Simulation summary

Within an estimate of Ce³⁺'s light (r2SCAN+U ΔSCF and a learned potential's force constants), trigonal BaMgO2 [P3_121] is found to have an estimated ΔE_Stokes(Ce³⁺) of 0.38 eV and an est. emission FWHM per band (Ce³⁺ doublet, 300 K) of 251 meV.
Li3YB2N4 [P-3m1] was studied in an estimate of Ce³⁺'s light (PBEsol ΔSCF and a learned potential's force constants), where its estimated ΔE_Stokes(Ce³⁺) equals 0.22 eV and its est. emission FWHM per band (Ce³⁺ doublet, 300 K) equals 213 meV.
calcite CaCO3 [R-3c] was studied in an estimate of Ce³⁺'s light (r2SCAN+U ΔSCF and a learned potential's force constants), where its estimated ΔE_Stokes(Ce³⁺) equals 0.28 eV and its est. emission FWHM per band (Ce³⁺ doublet, 300 K) equals 213 meV.
tetragonal Li2SrAl2O2N2 [P4_2/m] was studied in an estimate of Ce³⁺'s light (PBEsol ΔSCF and a learned potential's force constants), where its estimated ΔE_Stokes(Ce³⁺) equals 0.11 eV and its est. emission FWHM per band (Ce³⁺ doublet, 300 K) equals 141 meV.
Within an estimate of Ce³⁺'s light (r2SCAN+U ΔSCF and a learned potential's force constants), LiGd2SiB3O10 [P-1] is found to have an estimated ΔE_Stokes(Ce³⁺) of 0.15 eV and an est. emission FWHM per band (Ce³⁺ doublet, 300 K) of 173 meV.